* Sr3B2Se6 in C2/c: r²SCAN+rVV10 energy of formation -1.38 eV per atom
* GaAl3B2P6 in C2: DFT (r2SCAN) computed widest gap near the Fermi level 1.127 eV, computed gap between filled and empty levels 1.127 eV
* C16H8Br2F4N2 in P-1: r²SCAN+rVV10 shifted to the HSE06 gap onset of direct absorption at 1 per μm 4.18 eV, computed onset above band gap 0.09 eV, onset of direct absorption at 10 per μm 4.19 eV, direct absorption at 589 nm 0.00 per μm, efficiency of an ideal solar cell 0.5 μm thick by direct absorption 0.0 %
* Ag6ZnSb in P-1: DFT (r2SCAN) mean interband ε2 from 800 to 2500 nm 41
* Pb2Sn2TeSSe2 in Cm, 1 + 1 superlattice: optB88-vdW (remark: doubtful: it includes the strain energy of another functional's geometry) energy of formation -0.51 eV per atom
* In3PAs2 in Pmm2: SCAN0 computed band gap 1.34 eV [experimental value: In3PAs2 (alloy, F-43m): band gap = 0.7 eV (0 K, transmission edge and photoluminescence)]
* C14H18N4O2 in P-1: r²SCAN+rVV10 mean Bader basin volume (C) 8.8 Å³, mean Bader basin volume (H) 6.8 Å³, mean Bader basin volume (O) 17.1 Å³, mean Bader basin volume (N) 11.4 Å³
* Y3Pt4Ga4 in Immm: DFT (r2SCAN) mean Bader charge (Y) 1.79 e, mean Bader charge (Pt) -1.65 e, mean Bader charge (Ga) 0.30 e